DFT results

Calculations on La₄IrS₃ (I4/mmm) with r2SCAN+rVV10 yield an average Bader volume of La of 22.2 Å³, an average Bader volume of Ir of 33.9 Å³ and an average Bader volume of S of 28.4 Å³.
With r2SCAN, we obtain for CoPd₆Au (P4/mmm) an imaginary dielectric function ε2 (interband only) at 0.5 eV of 72, an imaginary dielectric function ε2 (interband only) at 0.75 eV of 40, an imaginary dielectric function ε2 (interband only) at 1 eV of 39, an imaginary dielectric function ε2 (interband only) at 1.25 eV of 42, an imaginary dielectric function ε2 (interband only) at 1.5 eV of 32 and an imaginary dielectric function ε2 (interband only) at 2 eV of 19.
Calculations on Ti4NiAu (P4/mmm) with r2SCAN yield a D(EF) of 0.63 per eV per atom.
With r2SCAN, we obtain for BaIrZn2Al (P4/mmm) a barium electric field gradient (Vzz) of 0.60 ×10²¹ V/m², a barium electric field gradient (EFG) asymmetry parameter of 0.00, an absolute value of the nuclear quadrupole coupling constant of barium of 3.44 MHz, a highest zero-field quadrupole resonance frequency of the Ba nuclei of 1.72 MHz, a zinc electric field gradient (Vzz) of -16.5 ×10²¹ V/m² and a zinc electric field gradient (EFG) asymmetry parameter of 0.00.
With r2SCAN+U, we obtain for ZnCoPuO₆ (P-31c) a μ0M of 0.12 T.
Calculations on a random alloy of Cu3Sb0.875As0.125S4 (I-42m) with HSE06 (remark: The semilocal gap was 0.15 eV narrower at other k-points than at the end members' valleys, so the gap is too wide by about that) yield an Eg to the CB edge at the BZ-boundary k-point (0.5, 0.5, 0) of 0.49 eV and an Eg to the CB edge at the BZ-boundary k-point (0.5, 0.5, 0.5) of 0.72 eV.
Calculations on Pa₂O₃Br₄ (C2/m) with r2SCAN+rVV10 yield an electron effective mass m* of 20.00 m_e.
Calculations on Ca₂Pd₃AuSn₄ (P-4m2) with r2SCAN yield a product of resistivity and electron mean free path along the least favourable axis of 29.7 ×10⁻¹⁶ Ω m².
Calculations on CoGe₂ (cobalt digermanide) (C2/m) with r2SCAN yield a cell volume per atom of 14.3 Å³/atom.
Calculations on wurtzite cadmium(II) telluride (under biaxial strain of +1.6% in the (10-10) plane) with r2SCAN yield a c-axis lattice parameter of 7.719 Å, a density of 5.558 g/cm³, a nearest-neighbor distance averaged over all atoms of 2.845 Å, a shortest Cd–X distance (X in the first shell) of 2.845 Å, a d_max from Cd to its first coordination shell of 2.867 Å and a lattice strain perpendicular to the (10-10) planes of -1.577 %. In the lab, unstrained CdTe (P63mc) shows a = 4.57, c = 7.47 Å. In the lab, unstrained CdTe (wurtzite, P63mc) shows a density of 5.9 g/cm³ (300 K).
Calculations on Y2RhPt5 (Pbam) with r2SCAN yield a cell volume per atom of 17.0 Å³/atom.
Calculations on Cs3SeO4F (I4/mcm) with SevenNet-0 (machine-learned potential) yield a cell volume per atom of 23.7 Å³/atom.
With r2SCAN+rVV10 with HSE06 band edges, we obtain for Mg₃NF₃ (100) (Pm-3m) grown on SrTiN₂ (001) (P4/nmm) an Ev(Mg₃NF₃) - Ev(SrTiN₂) of -1.35 eV and an Ec(Mg₃NF₃) - Ec(SrTiN₂) of 2.21 eV.
Calculations on IrAuZn₂ (P4/mmm) with r2SCAN yield a 5d-projected electron count per Ir site in the occupied bands of 8.6, a DOS-weighted average of E − EF over occupied Ir 5d states of -2.56 eV, a 5d-projected electron count per Au site in the occupied bands of 9.7, a DOS-weighted average of E − EF over occupied Au 5d states of -5.52 eV, a 3d-projected electron count per Zn site in the occupied bands of 10 and a DOS-weighted average of E − EF over occupied Zn 3d states of -7.65 eV.
With r2SCAN+SOC, we obtain for mobile electrons in Ba₂MgAsP (Cmc2₁) a peak thermoelectric power factor per relaxation time at 300 K of 5.3 ×10¹⁰ W/(m K² s), a peak thermoelectric power factor per relaxation time at 600 K of 17 ×10¹⁰ W/(m K² s) and a peak thermoelectric power factor per relaxation time at 900 K of 31 ×10¹⁰ W/(m K² s).
Calculations on mobile electrons in NaSb (P2₁/c) with r2SCAN+SOC (remark: The undoped crystal's own electrons and holes change the coefficient by 10 μV/K or more up to 10¹⁸ per cm³ at 600 K and up to 10¹⁹ at 900 K, and the second set's often at heavier doping and lower temperature too. Those values hang on the gap, and on giving electrons and holes the same relaxation time. r2SCAN usually makes a gap too narrow. HSE06 gives these bands a gap of 0.89 eV) yield a maximum PF/τ at 300 K with a Seebeck coefficient of at least 100 μV/K in magnitude of 5.0 ×10¹⁰ W/(m K² s).
Calculations on Zn₂SeS (P4/mmm) (superlattice with 1/1 periodicity) with HSE06 yield a cell volume per atom of 17.7 Å³/atom.
Calculations on Ta on the Bi site in orthorhombic bismuth orthotantalate (growth conditions giving the lowest defect formation energy) with r2SCAN with HSE06 band edges yield a formation energy (EF = Eg/2) of 1.18 eV.
Calculations on mobile electrons in Mg₂SeS (I-42d) with r2SCAN+SOC yield a peak thermoelectric power factor per relaxation time at 300 K of 6.0 ×10¹⁰ W/(m K² s), a peak thermoelectric power factor per relaxation time at 600 K of 21 ×10¹⁰ W/(m K² s) and a peak thermoelectric power factor per relaxation time at 900 K of 40 ×10¹⁰ W/(m K² s).
With r2SCAN+rVV10, we obtain for PtPb3Bi (P42/mnm) a plasma frequency of 3.94 eV, a vF,rms of 6.35 ×10⁵ m/s, a resistivity–mean free path product (ρλ) of 21.8 ×10⁻¹⁶ Ω m², a minimum plasma frequency of 3.44 eV, an ωp,max of 4.79 eV and an electrical resistivity times electron mean free path (ρ·λ) for transport along the best axis of 14.8 ×10⁻¹⁶ Ω m².
With r2SCAN, we obtain for Sr3Zn11 (Immm) a D(EF) of 0.37 per eV per atom.
Calculations on SrRh2Ga9 (P6/mmm) with r2SCAN yield an imaginary dielectric function ε2 (interband only) at 0.5 eV of 12, an imaginary dielectric function ε2 (interband only) at 0.75 eV of 19, an imaginary dielectric function ε2 (interband only) at 1 eV of 22, an imaginary dielectric function ε2 (interband only) at 1.25 eV of 29, an imaginary dielectric function ε2 (interband only) at 1.5 eV of 41 and an imaginary dielectric function ε2 (interband only) at 2 eV of 38.
With r2SCAN, we obtain for CaAgGa (Imm2) a stiffness coefficient c11 of 116 GPa, a stiffness coefficient c12 of 21.7 GPa, a stiffness coefficient c13 of 52.8 GPa, a stiffness coefficient c22 of 107 GPa, a stiffness coefficient c23 of 33.1 GPa and a stiffness coefficient c33 of 92.8 GPa.
Calculations on ScCu₄In (F-43m) with TM yield a ΔEf of -0.29 eV per atom.